First-principles data

| compound | symmetry | case | functional | remark | result | experimental value |
|---|---|---|---|---|---|---|
| CaSn$_3$As$_4$ (calcium tin arsenide) | Pm$\bar{3}$m, no. 221 | - | r²SCAN+rVV10 | - | mass density 6.06 g/cm3; energy above the lowest-energy combination of other phases 101 meV atom⁻¹; cohesive energy 3.43 eV atom⁻¹; density of states at the Fermi level 0.39 per eV per atom | - |
| B11 TiAg | - | - | MACE-MPA-0 (machine-learned potential) | - | V/N 17.6 A^3/atom | TiAg (P4/mmm): volume = 17.17 Å³/atom (diffraction) |
| Hf2CuAl | P4/mmm | on the lattice of Ti2CuAl | PET-OMat-S (machine-learned potential) | - | bulk modulus B$_0$ 208 GPa | - |
| CsSn(CO3)F | P-6m2 | wavelength: 1064 | crystal optics for second-harmonic generation (PBE's bands, shifted to HSE06's gap) | - | birefringence at 1064 nm 0.138; shortest phase-matching SHG output wavelength 402 nm | - |
| stishovite (silica) | P4$_2$/mnm, no. 136 | - | HSE06@PBE | - | calculated band gap 7.16 eV | optical gap = 8.75 eV (single crystal, 290 K, optical absorption threshold) |
| Na$_2$MgMn$_2$O$_6$ (sodium magnesium manganese oxide) | R$\bar{3}$, no. 148 | - | r²SCAN+U | - | mass density 3.83 g/cm3 | - |
| Ca2BiVO6 | Cmcm | - | r2SCAN meta-GGA | - | net spin moment 0.00 μB/atom | - |
| ScBC | P6$_3$/mmc, no. 194 | - | rev-vdW-DF2 | - | net spin moment 0.00 μB/atom | - |
| rutile-type ruthenium dioxide | - | +1.5% [110] uniaxial strain | DFT (PBEsol) | - | calculated band gap 0.00 eV | unstrained RuO2 (rutile, P42/mnm): band gap = 0 eV (metallic, no gap) |
| yttrium oxyiodide | P4/nmm, no. 129 | - | r²SCAN+rVV10, averaged at 300 K | - | ⟨m$_h$*⟩ 0.70 m₀ | - |
| Be-doped BAs (10^19 cm⁻³) grown at 900 °C with an anion share of 0.5 | - | - | VASP (PBEsol) | in holes, at the solubility limit | log10 doping limit (cm⁻³) 19.87 | - |
| δ′-niobium nitride | P6$_3$/mmc, no. 194 | - | PET-OMAD-S (machine-learned potential) | - | V/N 10.4 A^3/atom | volume = 10.55 Å³/atom (diffraction) |
| RbLi₂AcF₆ | P4/mmm, #123 | - | r²SCAN, of the electrons alone, at long wavelengths | - | optical index n 1.548; optical birefringence 0.036 | - |
| ThHgAsP | P3m1, no. 156 | - | HSE06 hybrid DFT | - | net spin moment 0.00 μB/atom | - |
| B2SO6 | Fdd2 | - | PBE0 | - | E$_{form}$ -1.86 eV atom⁻¹ | - |
| Sc$_3$Si$_5$ (scandium silicide) | P$\bar{6}$2m, no. 189 | - | r2SCAN meta-GGA | - | mass density 3.42 g/cm3; energy above the lowest-energy combination of other phases 26 meV atom⁻¹; cohesive energy 5.05 eV atom⁻¹; density of states at the Fermi level 0.40 per eV per atom | - |
| Ta3Nb5N8 | P3m1 | +0.5% uniaxial strain along [0001] | r2SCAN meta-GGA | - | calculated band gap 0.00 eV | - |
| L12 Pt$_3$Zn | - | - | DFT (PBEsol) | - | transverse acoustic velocity v$_T$ in polycrystalline form 2.136 km/s; Θ$_D$ (elastic) 292.8 K | - |
| BeScON | P3m1, no. 156 | - | r2SCAN meta-GGA | - | V/N 9.6 A^3/atom | - |
| scandium niobate | P$\bar{4}$m2, no. 115 | - | SevenNet-l3i5 (machine-learned potential) | without LO-TO splitting | highest phonon wavenumber at q = 0 (without LO–TO splitting) 628 cm-1 | - |
| SrPoO$_3$ | Pnma, no. 62 | - | r2SCAN meta-GGA | - | net spin moment 0.00 μB/atom | - |
| B1 strontium telluride | - | - | DFT (PBE) | - | calculated direct gap E$_g$,dir 2.406 eV | smallest direct gap = 3.6 eV (optical spectroscopy) |
| half-Heusler ErAuSn | F-43m | - | r2SCAN meta-GGA | 4f moments left out | net spin moment 0.00 μB/atom | - |
| WMoCl$_6$ (tungsten molybdenum chloride) | C2, no. 5 | transition: Curie | r²SCAN linear response | - | linear-response Curie–Weiss temperature Θ$_{CW}$ -459 K; magnon band width W$_{mag}$ (linear-response method) 90 meV | - |